Within r²SCAN, Ca3Mg4Sn4 [Immm] is found to have a theoretical band gap with spin-orbit coupling of 0.00 eV.

Within r²SCAN, CuSnO(AsO₄) [C2/c] is found to have a theoretical band gap with spin-orbit coupling of 0.00 eV.

Ca₂IrSi [R3m] was studied in r²SCAN+rVV10, where its theoretical band gap with spin-orbit coupling equals 0.00 eV.

Within HSE06, Ca₃In₂Sn₄ [C2/m] is found to have a theoretical band gap with spin-orbit coupling of 0.00 eV.

Cs₂NaPuAt₆ [Fm-3m] was studied in r²SCAN+rVV10, where its theoretical band gap with spin-orbit coupling equals 0.79 eV.

Within r²SCAN, TaWIr₆ [P-6m2] is found to have a theoretical band gap with spin-orbit coupling of 0.00 eV.

Within HSE06, WFeP₈ [P-31c] is found to have a theoretical band gap with spin-orbit coupling of 0.00 eV.

Ca₂Pd₂Sn [Fdd2] was studied in r²SCAN, where its theoretical band gap with spin-orbit coupling equals 0.00 eV.

Within HSE06, a random alloy of Cu1.5Ag0.5O [Pn-3m] is found to have a theoretical band gap with spin-orbit coupling of 1.55 eV and a theoretical gap bowing of 0.86 eV.

Within HSE06, a randomly substituted solid solution of (Al₀.₇₅Co₀.₂₅)₂O₃ [R-3c] is found to have a theoretical band gap with spin-orbit coupling of 4.27 eV.

Within r²SCAN, NiRhIr [C2/m] is found to have a theoretical band gap with spin-orbit coupling of 0.00 eV.

Ti₂AuZn₃ [Fmmm] was studied in r²SCAN, where its theoretical band gap with spin-orbit coupling equals 0.00 eV.

Within HSE06, HgZn₁₅Ga₂Al₂S₁₆Cl₁₂ [P-4] is found to have a theoretical band gap with spin-orbit coupling of 2.85 eV.

BaSr₃Ti₄O₁₂ [I4mm] was studied in HSE06, where its theoretical band gap with spin-orbit coupling equals 3.34 eV. In the lab, Ba0.25Sr0.75TiO3 (alloy, Pm-3m) shows a band gap of 3.4 eV (film, UV-vis spectrophotometry).

Sc3OsC3 [Cmcm] was studied in r²SCAN, where its theoretical band gap with spin-orbit coupling equals 0.00 eV.

Within HSE06, Cs₂HgI [Cmcm] is found to have a theoretical band gap with spin-orbit coupling of 0.00 eV.

Ti6AuZn5 [Cmmm] was studied in r²SCAN, where its theoretical band gap with spin-orbit coupling equals 0.00 eV.

Within r²SCAN, MoPt₉In₂ [P4/mmm] is found to have a theoretical band gap with spin-orbit coupling of 0.00 eV.

NaCu₂Te₂ [P-3m1] was studied in r²SCAN, where its theoretical band gap with spin-orbit coupling equals 0.00 eV.

Within r²SCAN, CoRu₂Ir₃ [P2₁/m] is found to have a theoretical band gap with spin-orbit coupling of 0.00 eV.

Within r²SCAN, PtAgBi [F-43m] is found to have a theoretical band gap with spin-orbit coupling of 0.00 eV.

A randomly substituted solid solution of HgZnSe (Hg fraction 0.743) [F-43m] was studied in HSE06, where its theoretical band gap with spin-orbit coupling equals 0.29 eV and its theoretical gap bowing equals 0.43 eV.

Within r²SCAN, Cs2AcU3O12 [R-3m] is found to have a theoretical band gap with spin-orbit coupling of 0.00 eV.

Ti₂Rh₃Ir₃ [Pmmm] was studied in r²SCAN, where its theoretical band gap with spin-orbit coupling equals 0.00 eV.

Y₄GeTeS₂ [P2/m] was studied in HSE06, where its theoretical band gap with spin-orbit coupling equals 0.00 eV.

Within HSE06, LiRaAgAs₂ [I-4m2] is found to have a theoretical band gap with spin-orbit coupling of 0.00 eV.

Within HSE06, Cs3Rb4NaBr8 [R-3m] is found to have a theoretical band gap with spin-orbit coupling of 5.12 eV.

Within HSE06, a randomly substituted solid solution of Ag₀.₈₇₅Cu₀.₁₂₅InSe₂ [I-42d] is found to have a theoretical band gap with spin-orbit coupling of 0.85 eV and a theoretical gap bowing of 0.18 eV.

Within r²SCAN, La₃HfPd₁₂ [P4/mmm] is found to have a theoretical band gap with spin-orbit coupling of 0.00 eV.

La5RhBi2 [Pnma] was studied in r²SCAN+rVV10, where its theoretical band gap with spin-orbit coupling equals 0.00 eV.

HfMnGe [Pnma] was studied in r²SCAN, where its theoretical band gap with spin-orbit coupling equals 0.00 eV.

Ba2Pd6GeBi [C2/m] was studied in r²SCAN, where its theoretical band gap with spin-orbit coupling equals 0.00 eV.